DFT-r2SCAN predicts that NbGa (Cmcm) (-1% isotropic strain within the (010) plane) has a distance from Nb to its farthest first-shell neighbor of 3.151 angstrom and a strain perpendicular to the (010) plane of 0.708 %.
r2SCAN+SOC predicts that electron carriers in kurgantaite SrCaB5O9Cl·H2O has a peak relaxation-time-normalized power factor at 300 K of 3.1 ×10¹⁰ W/(m K² s), a peak relaxation-time-normalized power factor at 600 K of 8.4 ×10¹⁰ W/(m K² s) and a peak relaxation-time-normalized power factor at 900 K of 15 ×10¹⁰ W/(m K² s).
DFT-r2SCAN predicts that Ba2PtRhN2 (Pmmm) has an incompressibility of 100 GPa.
r2SCAN+rVV10 gives Ba5Ga2Bi5 (C2/m) a barium 5d density of states at the Fermi energy per eV per barium atom of 0.33, a gallium 4s density of states at the Fermi energy per eV per gallium atom of 0.14, a gallium 4p density of states at the Fermi energy per eV per gallium atom of 0.27, a bismuth 6s density of states at the Fermi energy per eV per bismuth atom of 0.014 and a bismuth 6p density of states at the Fermi energy per eV per bismuth atom of 0.47.
r2SCAN+rVV10 gives Y4As2TeSe (P2/m) (remark: metallic, and in good metals electrons carry most of the heat) a ratio of bulk modulus to shear modulus of 1.57, a speed of sound (longitudinal) of 4.99 km/s, a S-wave velocity V_S of 2.93 km/s, a Debye velocity of 3.25 km/s, a θ_D of 329 K and a glass limit of κ_lat of 0.70 W/(m·K).
r2SCAN+rVV10 predicts that YSn2Te4 (Cmcm) has a resistivity–mean free path product along the worst axis of 46.4 ×10⁻¹⁶ Ω m².
r2SCAN+rVV10 with HSE06 band edges predicts that a film of Pd2Ge (11-21) on rhombohedral GeTe (11-20) (remark: this method failed a lab check: a barrier's change between two metals on one substrate) has an electron injection barrier of 0.75 eV.
DFT-r2SCAN gives Ta3S4 (P63/m) an rms Fermi velocity of 2.46 10⁵ m/s, a plasma frequency along the a axis of 0.80 eV, a ħω_p,b of 0.80 eV and a c-axis plasma frequency of 3.16 eV.
DFT-r2SCAN gives Ni2Pt (Cmcm) a reflectance (λ = 450 nm) of 69 %, a reflectance (λ = 550 nm) of 69 %, a reflectance (λ = 633 nm) of 71 % and a reflectance (λ = 650 nm) of 71 %.
DFT-r2SCAN gives Al2Sn2SeS3 (Fmm2) a density of 3.959 g/cm³, an average nearest-neighbour interatomic distance of 2.455 angstrom, a cell length a of 6.123 angstrom, a lattice parameter b of 11.68 angstrom, a cell parameter along the c axis of 10.95 angstrom and an avg. distance from S to its 2 NNs of 2.276 angstrom.
r2SCAN+rVV10 predicts that K3AgU2S6 (C2/m) has a nearest-neighbour U–S distance of 2.71 angstrom, a nearest-neighbour Ag–S distance of 2.85 angstrom and a nearest-neighbour K–S distance of 3.08 angstrom.
DFT-r2SCAN predicts that BaPt4Ge4 (I4/m) has a resistivity–mean free path product along the worst axis of 36.9 ×10⁻¹⁶ Ω m².
WC gives MnCoAl (I4mm) a magnetic moment of 0.99 μ_B/atom.
PBEsol+SOC predicts that the (10-10) surface plane of CoAg2Cu3 (P-3m1) (9.2 Å thick layer) has an electronic DOS in a window of about ±0.2 eV centered on the Fermi energy of 0.612 states/eV per atom, a maximum spin magnetic moment on a single atom of 1.665 Bohr magnetons and a largest magnitude of the atomic orbital moment μ_L of 0.109 Bohr magnetons.
DFT-PBEsol predicts that Ti2GaAl3 (R-3m) (remark: without LO-TO splitting) has a maximum zone-center phonon frequency (no LO-TO splitting) of 542 cm⁻¹.
PET-OMat-S+D3(BJ) (machine-learned potential) gives C5FeO5 (C2/c) (-2% isotropic strain within the (001) plane) an average volume per atom of 15.4 Å^3/atom. As measured, unstrained C5FeO5 (C2/c) has a volume of 16.01 Å³/atom (diffraction).